According to r2SCAN meta-GGA, Mn2Co5SiB2 (space group P4/mbm) has a calculated electronic band gap of 0.0 eV.

According to DFT-LDA, B19 MoRh (space group Pmma) (+4.5% shear strain between [100] and [001]) has a calculated electronic band gap of 0.0 eV. Measurements on unstrained MoRh (phase not stated) find a band gap of 0 eV (a metal, no gap).

At the HSEsol level, monoclinic zirconium tantalum tin sulfide ZrTaSnS$_{6}$ (space group #8) shows a calculated electronic band gap of 0.0 eV.

At the r2SCAN+rVV10 level, trigonal Zn₂PbSrO₂S₂ (space group No. 156) shows a calculated electronic band gap of 2.7 eV.

According to r2SCAN0, trigonal titanium dibromide (TiBr$_{2}$) (space group #164) has a calculated electronic band gap of 4.0 eV.

According to DFT (PBEsol), tetragonal Y-Fe-Ga compound YFeGa (space group #129) (ε$_{biax}$ = +2% in the (110) plane) has a calculated electronic band gap of 0.0 eV.

According to evGW0, Zn2GeO4 (space group R-3) (on the r2SCAN structure) has a calculated electronic band gap of 5.3 eV. Experimentally, it has a band gap of 4.68 eV.

According to HSE06 hybrid DFT, orthorhombic BaPb(SO$_{4}$)$_{2}$ (space group #26) has a calculated electronic band gap of 6.1 eV.

At the HSE06 hybrid DFT level, monoclinic PdSc$_{6}$Se$_{3}$S$_{2}$ (space group #12) shows a calculated electronic band gap of 0.0 eV.

According to r2SCAN meta-GGA, rhombohedral Am$_{2}$BrF$_{4}$ (space group #166) has a calculated electronic band gap of 0.0 eV.

At the r2SCAN50 level, Ba2PbS3 (space group P-3m1) shows a calculated electronic band gap of 5.0 eV.

At the DD-RSH-CAM level, Rb2PdCl2FBr (space group Amm2) shows a calculated electronic band gap of 5.9 eV.

According to HSE06 hybrid DFT, monoclinic sodium beryllium hydride Na$_{4}$BeH$_{6}$ (space group #9) has a calculated electronic band gap of 5.4 eV.

At the DFT (PBEsol) level, rhombohedral ScAl$_{2}$CNO (space group #166) shows a calculated electronic band gap of 0.2 eV.

According to WC, tetragonal ordered Rb$_{0.5}$Na$_{0.5}$MgP (space group #99) has a calculated electronic band gap of 1.2 eV.

At the HSE06 hybrid DFT level, AlB2-type magnesium diboride (space group #191) (ε_[11$\bar{2}$0] = +3%, uniaxial) shows a calculated electronic band gap of 0.0 eV. In experiments on unstrained MgB2 (P6/mmm), the band gap is 0 eV (a metal, no gap).

According to HSE06 hybrid DFT, monoclinic potassium bismuth neptunium telluride K$_{3}$Bi$_{2}$NpTe$_{6}$ (space group #12) has a calculated electronic band gap of 2.3 eV.

According to DFT (PBEsol), monoclinic iron nickel telluride FeNi$_{2}$Te$_{4}$ (space group #12) (ε$_{biax}$ = -1% in the (100) plane) has a calculated electronic band gap of 0.0 eV.

According to r2SCAN meta-GGA, Pa2AgAl3 (space group P63/mmc) has a calculated electronic band gap of 0.0 eV.

According to r2SCAN+rVV10, calcite calcium carbonate (space group #167) has a calculated electronic band gap of 5.8 eV.